Mg5B (P6/mmm) was studied in PBE, where its atomic volume equals 21.4 Å³/atom.

CuBiBaS3 (Cmcm) was studied in r2SCAN, where its atomic volume equals 24.1 Å³/atom.

Experimentally, Li2O (Fm-3m) has a volume of 8.18 Å³/atom (diffraction). antifluorite lithium oxide was studied in PBE+D3(BJ), where its atomic volume equals 7.9 Å³/atom.

Zn2Ag3Y (P6/mmm) was studied in r2SCAN, where its atomic volume equals 18.9 Å³/atom.

Experiment gives CuGaSe2 (I-42d) a volume of 21.76 Å³/atom (293 K, diffraction). Within PBE, chalcopyrite copper gallium diselenide is found to have an atomic volume of 23.5 Å³/atom.

Na3Y2SbO4 (P-3m1) was studied in r2SCAN, where its atomic volume equals 16.3 Å³/atom.

Within optB86b-vdW, Si2H2BrCl (Pm) is found to have an atomic volume of 21.5 Å³/atom.

lithium borocarbide (P6_3/mmc) (+0.5% uniaxial strain along [1-100]) was studied in CHGNet 0.3.0 (machine-learned potential), where its atomic volume equals 7.8 Å³/atom.

Within r2SCAN, BeSnB2O5 (P21/c) is found to have an atomic volume of 10.8 Å³/atom.

Experimentally, AuAl2 (Fm-3m) has a volume of 18.00 Å³/atom (diffraction). Within r2SCAN, purple plague (AuAl2) (Fm-3m) is found to have an atomic volume of 18.1 Å³/atom.

Within r2SCAN, AlIn2P2Sb (I-4m2) is found to have an atomic volume of 26.5 Å³/atom.

In the lab, GeO2 (P42/mnm) shows a volume of 9.23 Å³/atom (diffraction). α-PbO2-type GeO2 (Pbcn) was studied in r2SCAN, where its atomic volume equals 9.1 Å³/atom.

In the lab, TaC (Fm-3m) shows a volume of 11.04 Å³/atom (diffraction). rock-salt tantalum carbide (Fm-3m) was studied in PBE, where its atomic volume equals 11.2 Å³/atom.

WNbTlO6 (Ima2) was studied in HSE06, where its atomic volume equals 15.6 Å³/atom.

Within r2SCAN, Ni3CaGe2 (P6/mmm) is found to have an atomic volume of 14.9 Å³/atom.

AlIn2As2Sb (I-4m2) was studied in r2SCAN, where its atomic volume equals 28.5 Å³/atom.

YTlSe2 (R-3m) was studied in r2SCAN, where its atomic volume equals 29.1 Å³/atom.

Within PET-MAD-S 1.6 (machine-learned potential), B3AlP3As (P3m1) is found to have an atomic volume of 14.1 Å³/atom.

When Mo6Co7 (R-3m) is measured, the volume is 12.90 Å³/atom (diffraction). Within PBEsol, Mo6Co7 (R-3m) is found to have an atomic volume of 12.3 Å³/atom.

Al2Fe6C (Fm-3m) was studied in r2SCAN, where its atomic volume equals 11.5 Å³/atom.

Janus SnSSe (P3m1) was studied in PBE+D3(BJ), where its atomic volume equals 24.0 Å³/atom.

Within r2SCAN, Li3B2O4F (Ibam) is found to have an atomic volume of 9.0 Å³/atom.

Within r2SCAN+rVV10, Lu4GeC2Sb (P-6m2) is found to have an atomic volume of 19.3 Å³/atom.

Within r2SCAN, MgPtCuIn (F-43m) is found to have an atomic volume of 16.2 Å³/atom.

Mo2FeFrO8 (P-3) was studied in r2SCAN+U, where its atomic volume equals 19.0 Å³/atom.

CuIrTa2 (I4/mmm) was studied in SevenNet-0 (machine-learned potential), where its atomic volume equals 15.6 Å³/atom.

When MoCoBa2O6 (Fm-3m) is measured, the volume is 13.22 Å³/atom (diffraction). Within MACE-MPA-0 (machine-learned potential), MoCoBa2O6 (P4/mmm) is found to have an atomic volume of 14.2 Å³/atom.

lead indium niobate (Amm2) was studied in HSE06, where its atomic volume equals 14.6 Å³/atom.

Measurements on LiClO4 (Pnma) find a volume of 12.05 Å³/atom (diffraction). Within rev-vdW-DF2, LiClO4 (Cmcm) is found to have an atomic volume of 11.5 Å³/atom.

Experimentally, Na2Se (Fm-3m) at ambient pressure has a volume of 26.31 Å³/atom (diffraction). Within PET-OMat-S (machine-learned potential), antifluorite sodium selenide (at 1 GPa) is found to have an atomic volume of 25.7 Å³/atom.

Within r2SCAN, Nb4Pb2K2O13 (Amm2) is found to have an atomic volume of 14.5 Å³/atom.

Sn2NaSb2 (P-3m1) was studied in r2SCAN, where its atomic volume equals 31.8 Å³/atom.